Computed values

At the r2SCAN+rVV10 level, R-3c AlF3 (0001) with a Fd-3m HfW2 (111) overlayer shows a shortest interatomic distance across the interface of 2.05 Å and an interface dipole Δ of -2.97 eV.

At the PET-OMat-S (machine-learned potential) level, NbRu5Si4 (P4/mmm) shows a C44 of 62.90 GPa, an isotropic Poisson ratio (VRH) of 0.335, a v_L (polycrystal) of 6.305 km/s, a transverse elastic wave velocity in the polycrystal of 3.138 km/s and a Debye temperature from elastic wave velocities of 442.5 K.

According to HSE06 hybrid DFT, a defect pair of Si substituting for Ge and P substituting for Ge (SiGe–PGe) in α-quartz germanium(IV) oxide (P3121) (remark: P_Ge–Si_Ge(-1) has rearranged away from the named sites; the host may rearrange around P_Ge–Si_Ge(-1); shallow levels aren't counted) has a lowest stable charge state of -1 e.

At the r2SCAN with the coupling to phonons level, Y3PdAl3Ge2 (P-62m) shows a r2SCAN electronic specific heat coefficient γ, including any spin-orbit correction of 10.60 mJ/(mol K²).

At the r2SCAN+U level, MgCoF4 (I41md) (at 600 K) shows an a-axis lattice thermal conductivity of 4.4 W/m-K, a b-axis lattice thermal conductivity of 4.4 W/m-K and a c-axis phonon thermal conductivity k_ph of 6.1 W/m-K.

At the r2SCAN+rVV10 level, CsPbTmBr6 (P312) shows an electron effective mass m* of 1.60 m_e.

According to the Bethe-Salpeter equation for an X-ray absorption spectrum (on r2SCAN's bands), SiS2F12 (R-3) has a BSE-calculated cross-section σ at the first peak of the sulfur K-edge NEXAFS spectrum of 1.54 Mb.

At the r2SCAN+U ΔSCF, scaled to measurement level, GdLu2Al5O12 (I41/acd) shows an estimated lowest 4f→5d absorption energy of Ce³⁺ of 2.74 eV.

At the r2SCAN meta-GGA level, Ac2AsS (R-3m) shows a rigidity modulus of 39 GPa and an E of 99 GPa.

At the r2SCAN meta-GGA level, BeAs2 (C2/c) shows an rms vibrational amplitude of beryllium along a single axis at T = 0 K of 0.066 Å and an rms vibrational amplitude of arsenic along a single axis at T = 0 K of 0.039 Å.

According to HSE06 hybrid DFT, Na2PdS8O26 (P21/c) has a theoretical smallest valence-to-conduction band separation at the same k-point of 3.92 eV and a theoretical energy gap including spin-orbit interaction of 3.89 eV.

At the r2SCAN+U+rVV10 level, Zn2MnBr8 (C2/m) shows an energy above the convex hull of 112 meV/atom and a density of 4.37 g/cm³.

At the r2SCAN meta-GGA level, Zr4Si3Sb5 (P-4m2) shows an ω_p of 3.78 eV, an RMS Fermi velocity of 6.45 ×10⁵ m/s, a ρ·λ of 22.8 ×10⁻¹⁶ Ω m², a minimum plasma energy ħω_p of 1.78 eV, a Drude plasma energy (maximum over directions) of 4.45 eV and a product of resistivity and electron mean free path along the most favourable axis of 16.6 ×10⁻¹⁶ Ω m².

At the r2SCAN meta-GGA level, KNbSiO5 (C2/c) shows a cell volume per atom of 13.1 Å³ per atom.

According to r2SCAN meta-GGA, La4Ti3O12 (P-1) has a number of 2p electrons per oxygen atom in filled states of 4.8 and an occupied O 2p band center relative to the valence band maximum of -1.80 eV.

At the r2SCAN meta-GGA level, CaCu9In2 (R-3m) shows an imaginary part of the interband dielectric function at 0.5 eV of 150, an imaginary part of the interband dielectric function at 0.75 eV of 90, an imaginary part of the interband dielectric function at 1 eV of 55, an imaginary part of the interband dielectric function at 1.25 eV of 30, an imaginary part of the interband dielectric function at 1.5 eV of 20 and an imaginary part of the interband dielectric function at 2 eV of 14.

According to HSE06 with spin–orbit coupling, holes in InAsSe3 (Cmc21) has a Seebeck coefficient at 300 K and a carrier concentration of 1e+18 cm⁻³ of 469 μV/K, a Seebeck coefficient at 300 K and a carrier concentration of 1e+19 cm⁻³ of 279 μV/K, a Seebeck coefficient at 300 K and a carrier concentration of 1e+20 cm⁻³ of 152 μV/K and a Seebeck coefficient at 300 K and a carrier concentration of 1e+21 cm⁻³ of 61 μV/K.

At the SCAN level, Ba2AuS2Br (R-3m) shows an electron effective mass m* of 0.74 m_e.

According to r2SCAN+rVV10, La4CTe2S (P2/m) has a C46 of 20.1 GPa.

According to r2SCAN+rVV10, CaB2F8 (C2/m) has a cell volume per atom of 11.5 Å³ per atom. Measurements on CaB2F8 (Pbca) find a volume of 12.56 Å³/atom (diffraction).

At the HSE06 hybrid DFT level, SrLu2Se4 (Pnma) shows a theoretical smallest valence-to-conduction band separation at the same k-point of 2.23 eV and a theoretical energy gap including spin-orbit interaction of 2.13 eV.

At the r2SCAN meta-GGA level, Co2ZnGe (P4/mmm) shows a maximum spin moment within an atomic sphere of 0.81 Bohr magnetons and an energy difference E_non-AM − E_AM between the most stable non-altermagnetic and altermagnetic orders of -8.9 meV per magnetic atom.

At the DFT-LDA level, the (010) surface of SrPd2Al (Pmmn) (13.8 Å film) shows an E_vac − E_F of 3.95 eV.

At the r2SCAN with spin–orbit coupling level, CuRhO2 (P63/mmc) (remark: The undoped crystal's own electrons and holes change the coefficient by 10 μV/K or more up to 10¹⁹ per cm³ at 900 K, and the second set's often at heavier doping and lower temperature too. Those values, of which some even have their sign reversed, hang on the gap, and on giving electrons and holes the same relaxation time. r2SCAN usually makes a gap too narrow. HSE06 gives these bands a gap of 2.25 eV) shows an electrical conductivity per relaxation time σ/τ of the undoped material at 600 K of 0.0016 ×10¹⁸ per Ω m s and an electrical conductivity per relaxation time σ/τ of the undoped material at 900 K of 0.071 ×10¹⁸ per Ω m s.